CdZn3O4 (P3m1) by HSE06@PBE => calculated largest eigenvalue gap in the neighborhood of the Fermi level 1.799 eV, calculated energy of the lowest unoccupied state relative to the highest occupied state 1.799 eV [expt.: CdZn3O4 (alloy, P63mc): band gap 2.46 eV (film, near-band-edge luminescence)]
BaSnF4, neutral Sn vacancy in a sheet, 24-atom cell by HSE06@PBE (remark: doubtful) => calculated largest eigenvalue gap in the neighborhood of the Fermi level 2.459 eV
InGa2Al3Te6, neutral V_Te (next to 3 Al) in a sheet, 36-atom supercell by DFT-PBE => calculated largest eigenvalue gap in the neighborhood of the Fermi level 0.649 eV, calculated energy of the lowest unoccupied state relative to the highest occupied state 0.649 eV
SnSi5C6 (P31m) by HSE06@PBE => calculated largest eigenvalue gap in the neighborhood of the Fermi level 3.340 eV, calculated energy of the lowest unoccupied state relative to the highest occupied state 3.340 eV
Na2MoO4 (Fd-3m), Ta_Mo, 1 out of 8 by HSE03 => calculated largest eigenvalue gap in the neighborhood of the Fermi level 4.724 eV, calculated energy of the lowest unoccupied state relative to the highest occupied state 0.592 eV, M_tot per cell 1 μ_B, maximum site-projected spin moment 0.230 μ_B [expt.: undoped Na2MoO4 (Fd-3m): optical gap 4.57 eV (absorption edge from [F(R)hv]^2 plot, UV-Vis diffuse reflectance)]
cubic antiperovskite Na3OCl by PBE+D3(BJ) => calculated largest eigenvalue gap in the neighborhood of the Fermi level 2.164 eV, calculated energy of the lowest unoccupied state relative to the highest occupied state 2.164 eV
GaAl2N3 (P3m1) by DFT-HSE06 => calculated largest eigenvalue gap in the neighborhood of the Fermi level 4.499 eV, calculated energy of the lowest unoccupied state relative to the highest occupied state 4.499 eV [expt.: GaAl2N3 (alloy, P63mc): band gap 4.87 eV (film, optical transmittance and reflectance)]
Ga2AlN3 (Cm) by DFT (LDA) => calculated largest eigenvalue gap in the neighborhood of the Fermi level 2.359 eV, calculated energy of the lowest unoccupied state relative to the highest occupied state 2.359 eV [expt.: Ga2AlN3 (alloy, P63mc): band gap 4.09 eV (film, photoluminescence peak)]
Bi2Sb2STe5 (Cm), neutral Sb vacancy (site 1 of 2), 30-atom cell by rVV10 => calculated largest eigenvalue gap in the neighborhood of the Fermi level 0.371 eV, calculated energy of the lowest unoccupied state relative to the highest occupied state 0.000 eV
HfSn3O8 (C2/m), N_O (site 3 of 3), doped with 12.5% nitrogen by HSE06@PBE => calculated largest eigenvalue gap in the neighborhood of the Fermi level 2.869 eV, calculated energy of the lowest unoccupied state relative to the highest occupied state 2.869 eV, M_tot per cell 1 μ_B, maximum site-projected spin moment 0.314 μ_B
Hf3ZrO8 (Pmm2), Bi_Hf (site 1 of 2), 1 out of 6 by DFT-HSE06 => calculated largest eigenvalue gap in the neighborhood of the Fermi level 3.715 eV, calculated energy of the lowest unoccupied state relative to the highest occupied state 0.920 eV, M_tot per cell 1 μ_B, maximum site-projected spin moment 0.144 μ_B
HfTiO4 (Pmma), Pd_Ti, doped with 25% palladium by r²SCAN0 => calculated largest eigenvalue gap in the neighborhood of the Fermi level 3.627 eV, calculated energy of the lowest unoccupied state relative to the highest occupied state 3.627 eV [expt.: HfTiO4 (orthorhombic, Pbcn): optical gap 3.42 eV (film, as deposited, indirect allowed transition, XPS Hf:Ti 0.48:0.52, optical absorption)]
BiSbTe3, Pb substituting for Sb in a sheet, 1 in 4 by DFT-PBE => calculated largest eigenvalue gap in the neighborhood of the Fermi level 0.809 eV, calculated energy of the lowest unoccupied state relative to the highest occupied state 0.000 eV
Pb2AlTaO6 (P4/mmm), N substituting for O (next to 1 Al and 1 Ta), 1 in 18 by DFT-PBEsol (remark: doubtful: the moment doesn't fit the electron count, so bands are partly filled on this k-mesh) => calculated largest eigenvalue gap in the neighborhood of the Fermi level 0.990 eV, calculated energy of the lowest unoccupied state relative to the highest occupied state 0.000 eV
defect chalcopyrite ZnGa2S4 (I-4), Al_Zn, 1 out of 5 by DFT-PBEsol => calculated largest eigenvalue gap in the neighborhood of the Fermi level 2.273 eV, calculated energy of the lowest unoccupied state relative to the highest occupied state 0.000 eV
antifluorite K2O (Fm-3m) by DFT-PBEsol => calculated largest eigenvalue gap in the neighborhood of the Fermi level 1.883 eV, calculated energy of the lowest unoccupied state relative to the highest occupied state 1.883 eV
In8TeSSe6 (Cm), neutral Se vacancy (site 2 of 6), 32-atom cell by HSE06@PBE => calculated largest eigenvalue gap in the neighborhood of the Fermi level 0.655 eV, calculated energy of the lowest unoccupied state relative to the highest occupied state 0.655 eV
MgCdZn4O6 (P3m1) by PBEsol+D3 => calculated largest eigenvalue gap in the neighborhood of the Fermi level 0.346 eV, calculated energy of the lowest unoccupied state relative to the highest occupied state 0.346 eV
andalusite (Al2SiO5), neutral V_O (site 1 of 4), 32-atom supercell by HSE06@PBE => calculated largest eigenvalue gap in the neighborhood of the Fermi level 5.315 eV, calculated energy of the lowest unoccupied state relative to the highest occupied state 5.315 eV [expt.: undoped Al2SiO5 (andalusite, Pnnm): band gap 9.2 eV (300 K, normal-incidence specular reflectance)]
In6P5As (C222) by DFT (LDA) => calculated largest eigenvalue gap in the neighborhood of the Fermi level 0.360 eV, calculated energy of the lowest unoccupied state relative to the highest occupied state 0.360 eV
NaKCl2 (R-3m) by AM05 => calculated largest eigenvalue gap in the neighborhood of the Fermi level 5.002 eV, calculated energy of the lowest unoccupied state relative to the highest occupied state 5.002 eV
demicheleite-(Cl) (BiSCl), neutral Cl_S, 24-atom supercell by r²SCAN+D3(BJ) => calculated largest eigenvalue gap in the neighborhood of the Fermi level 2.099 eV, calculated energy of the lowest unoccupied state relative to the highest occupied state 0.000 eV [expt.: undoped BiSCl (Pnma): band gap 1.89 eV (experimental value quoted from Springer Materials)]
Cd4SeTe3 (P3m1) by DFT-PBE => calculated largest eigenvalue gap in the neighborhood of the Fermi level 0.542 eV, calculated energy of the lowest unoccupied state relative to the highest occupied state 0.542 eV
Li3FeF6 (P-31m) by DFT-PBE => calculated largest eigenvalue gap in the neighborhood of the Fermi level 3.555 eV